| Compound | Symmetry | Method | Result | expt. |
|---|---|---|---|---|
| BaCN2 | R-3c | HSE | electronic permittivity 3.06; refractive index 1.75; birefringence 0.260; reflectance below the gap 0.074; electronic polarisability 7.79 Å³ per formula unit | - |
| GaInZnTeS$_3$ | No. 1 | r2SCAN and r2SCAN+rVV10 | electronic permittivity 6.31; ionic permittivity 3.39; refractive index 2.51; birefringence 0.060; reflectance below the gap 0.185; electronic polarisability 26.5 Å³ per formula unit | - |
| NdKTe$_2$ | No. 166 | r2SCAN and r2SCAN+rVV10 | electronic permittivity 6.10; ionic permittivity 6.72; refractive index 2.47; birefringence 0.421; reflectance below the gap 0.179; electronic polarisability 22.2 Å³ per formula unit | - |
| La$_2$C$_3$N$_6$ | No. 12 | HSE | electronic permittivity 3.97; refractive index 1.99; birefringence 0.631; reflectance below the gap 0.110; electronic polarisability 19.6 Å³ per formula unit | - |
| ScGe$_2$TaO$_8$ | No. 119 | HSE | electronic permittivity 4.07; refractive index 2.02; birefringence 0.114; reflectance below the gap 0.114; electronic polarisability 16.2 Å³ per formula unit | - |
| SnZrS$_4$ | No. 12 | r2SCAN and r2SCAN+rVV10 | electronic permittivity 7.96; ionic permittivity 22.7; refractive index 2.82; birefringence 0.823; reflectance below the gap 0.227; electronic polarisability 23.2 Å³ per formula unit | - |
| Sn$_2$O$_3$ (ditin trioxide) | No. 148 | HSE | electronic permittivity 4.19; refractive index 2.05; birefringence 0.093; reflectance below the gap 0.118; electronic polarisability 10.3 Å³ per formula unit | - |
| CuWO4 | P-1 | HSE | electronic permittivity 4.31; refractive index 2.08; birefringence 0.219; reflectance below the gap 0.122; electronic polarisability 9.13 Å³ per formula unit | electronic permittivity = 4.5 (along c, fit to index dispersion from interference fringes) |
| Hf$_4$Ga$_4$Lu$_4$Cs$_2$O$_{21}$ | No. 143 | r2SCANh | electronic permittivity 3.15; lowest optical vibration at Γ 10 cm⁻¹; highest vibration at Γ, with the longitudinal shift 718 cm⁻¹ | - |
| 2H-copper(I) ferrite | No. 194 | r2SCAN+U and HSE06 | electronic permittivity 6.19; ionic permittivity 7.40; refractive index 2.49; birefringence 0.203; reflectance below the gap 0.182; electronic polarisability 6.91 Å³ per formula unit | - |
| TiSc$_2$FeO$_6$ | No. 1 | HSE | electronic permittivity 4.65; refractive index 2.16; birefringence 0.053; reflectance below the gap 0.134; electronic polarisability 14.6 Å³ per formula unit | - |
| AlPrH$_6$ | No. 166 | HSE | electronic permittivity 5.74; refractive index 2.40; birefringence 0.033; reflectance below the gap 0.169; electronic polarisability 11.0 Å³ per formula unit | - |
| ilmenite-type manganese metastannate | - | r2SCAN+U and HSE06 | electronic permittivity 3.99; ionic permittivity 8.13; refractive index 2.00; birefringence 0.069; reflectance below the gap 0.111; electronic polarisability 7.21 Å³ per formula unit | - |
| AlLiB$_{14}$ | No. 74 | r²SCAN | electronic permittivity 8.14; refractive index 2.85; birefringence 0.070; reflectance below the gap 0.231; electronic polarisability 20.6 Å³ per formula unit; highest polar longitudinal frequency 1065 cm-1 | - |
| PbCl2-type ThS2 | Pnma | r²SCAN | electronic permittivity 8.40; ionic permittivity 19.0; refractive index 2.90; birefringence 0.020; reflectance below the gap 0.237; electronic polarisability 11.5 Å³ per formula unit | - |
| Li$_2$C$_2$ (dilithium acetylide) | No. 71 | HSE | electronic permittivity 3.08; refractive index 1.76; birefringence 0.212; reflectance below the gap 0.075; electronic polarisability 4.56 Å³ per formula unit | - |